Simulation summary

NaMgMnGe2 (#129) | r²SCAN | calculated bandgap 0.00 eV
AgSn3Te4 (#221) | r²SCAN+rVV10 | calculated bandgap 0.00 eV
Al2BAs3 (#119), -1.5% biaxial (110) strain at constant perpendicular cell length | HSE06 | calculated bandgap 1.38 eV
Ag2HgI4 (#115) | r²SCAN+rVV10 | calculated bandgap 1.42 eV [experiment: Ag2HgI4 (I-4): band gap 2.45 eV (nanostructure, diffuse reflectance)]